Simulation summary

Formula, Space group, System, Functional, Remark, Result
LiBaMgAlSiN4, I-4, -, an estimate of Ce³⁺'s light (PBEsol ΔSCF and a learned potential's force constants), -, estimated Ce³⁺ Stokes shift 0.22 eV; estimated FWHM of each of the two Ce³⁺ emission bands at 300 K 197 meV
orthorhombic ZnAs, -, -, r2SCAN+rVV10, -, E_form -0.19 eV per atom
ML WSi₂N₄ on a Ta₂Se electrode, -, -, r2SCAN+rVV10, -, unrelaxed work of separation W_sep 0.347 J/m²; equilibrium interlayer distance d_eq 3.28 Å; contact work function 3.82 eV; vacuum-level shift ΔE_vac upon sheet adsorption -0.0792 eV
Zr2S2SeTe, P3m1, +0.5% biaxial strain in the (0001) plane, rVV10, without LO-TO splitting, maximum zone-center phonon frequency (no LO-TO splitting) 300 cm⁻¹
ScCo₃B₂, P6/mmm, -, r²SCAN, -, K_0 226 GPa
PGaO2S, P4mm, -, GGA-PBEsol, -, theoretical electronic band gap 0.39 eV
TlHgRhI₆, P312, -, r2SCAN-L, -, theoretical E_g (direct) 1.179 eV
Mg₃Ni₂PtIn₃, P6̄2m, -, r²SCAN, -, reflection dip wavelength λ_dip 500 nm; reflectivity at the bottom of the spectral dip 53 %